Q: What does r²SCAN+rVV10 give for rhombohedral Ca₃GeSe₄ in R3m?
A: The average effective mass of the heavier carrier is 0.25 mₑ.

Task: estimate the optB86b-vdW result for tetragonal LiPbSeBr in P4/nmm.
Answer: theoretical VBM–CBM gap 1.12 eV

Task: estimate the hybrid DFT (HSE06) result for trigonal CdSiTeO₆ in P312.
Answer: magnetization M 0.00 μ_B/atom

Task: estimate the r²SCAN, averaged at 300 K result for tetragonal AcAsO₄ in I4₁/a.
Answer: average effective mass of holes 5.94 mₑ

Q: What does r²SCAN+U give for orthorhombic LaMoO₃ in Pnma?
A: The max. AM spin splitting is 0.16 eV, the average altermagnetic (AM) splitting of opposite-spin bands is 0.017 eV and the energy gain of the most stable altermagnetic configuration over the lowest non-altermagnetic one is 11.0 meV per magnetic atom.

Task: estimate the derived from perturbation theory for the dielectric response (r²SCAN) result for zircon-type ScPO4 in I41/amd.
Answer: maximum principal refractive index n_max 1.97 and maximum principal-axis Born charge Z* for Sc 4.11 e

Q: What does DFT (r2SCAN) give for tetragonal LuPd₂Au in I4/mmm?
A: The V/N is 17.3 Å³ per atom.

Task: estimate the DFT (r2SCAN) result for hexagonal ScOs₃B₄ in P6₃/m.
Answer: crystallographic density Dx 12.90 g cm⁻³, crystal binding energy relative to isolated atoms 7.01 eV per atom and density of states at the Fermi energy 0.22 per eV per atom

Q: What does VASP (PBE) give for the −1.7% strained C-terminated 3C-SiC(111) surface functionalized with ⅔ CN and ⅓ As?
A: The grafting energy E_graft is 0.518 eV per site, the ionisation energy is 9.51 eV and the surface electron affinity is 8.28 eV.

Task: estimate the DFT (r2SCAN) result for cubic Ti₄Ni₃Rh in Im3̄m.
Answer: crystallographic density Dx 7.10 g cm⁻³, decomposition energy (negative if stable) 83 meV/atom, crystal binding energy relative to isolated atoms 5.20 eV per atom and density of states at the Fermi energy 1.25 per eV per atom

Task: estimate the PET-OMAD-S (machine-learned potential) result for α-NbPd₃.
Answer: V/N 15.0 Å³ per atom
In the lab, NbPd3 (I4/mmm) shows a volume of 14.90 Å³/atom (diffraction).

Q: What does r²SCAN+rVV10 give for MgIn2Te4 in I-42m?
A: The V/N is 35.2 Å³ per atom.

Task: estimate the DFT (PBE) result for cubic BN (boron nitride) in F4̄3m (biaxial ε∥ = -1.5%, (001) plane).
Answer: strain energy Es 7.572 meV/atom and average of the two in-plane principal stresses (tension taken as positive) -13.74 GPa

Task: estimate the r²SCAN+rVV10 result for cubic K₂NaBi in Fm3̄m.
Answer: crystallographic density Dx 3.48 g cm⁻³, decomposition energy (negative if stable) 131 meV/atom and crystal binding energy relative to isolated atoms 1.78 eV per atom

Q: What does DFT (PBEsol) give for trigonal RhRu in P3m1 (with the lattice vectors of RhCu)?
A: The electrical resistivity at 300 K is 6.9 uOhm cm.

Task: estimate the isotropic Eliashberg theory in PBEsol result for orthorhombic MgAl₂ in Immm.
Answer: isotropic Migdal–Eliashberg critical temperature 1.3 K

Q: What does the learned potential PET-MAD, at its own relaxed structure and not DFT's give for Li3Sc6Pd5Si4 in P-62m?
A: The volume of the structure optimised with an ML potential alone is 16.77 Å³ per atom, the MLIP formation energy of the MLIP-relaxed structure is -0.747 eV per atom and the energy above the hull after geometry optimization with a machine-learning force field alone is 85 meV/atom.

Q: What does r²SCAN+rVV10 give for orthorhombic TaOCl₃ in Immm?
A: The magnetization M is 0.00 μ_B/atom.

Task: estimate the DFT (r2SCAN) result for monoclinic KFeS₂ (potassium dithioferrate) in C2/c.
Answer: crystallographic density Dx 2.64 g cm⁻³ and crystal binding energy relative to isolated atoms 3.90 eV per atom
In experiments on KFeS2 (C2/c), the density is 2.563 g/cm³.

Q: What does r²SCAN+rVV10 give for Rb3Mo2I9 in R3m?
A: The ΔEf is -0.94 eV per atom.

Task: estimate the DFT (PBE) result for WRe in Pm-3m (remark: doubtful).
Answer: average Fermi velocity 6.025 10⁵ m/s

Task: estimate the GW (G₀W₀@PBE) result for antifluorite potassium telluride.
Answer: theoretical VBM–CBM gap 3.72 eV

Task: estimate the DFT (r2SCAN) result for cubic zinc selenide.
Answer: V/N 22.7 Å³ per atom
In experiments on it, the volume is 22.76 Å³/atom (diffraction).

Task: estimate the r²SCAN+rVV10 result for Ni3IrTa2Te4 in P21/m.
Answer: ΔEf -0.40 eV per atom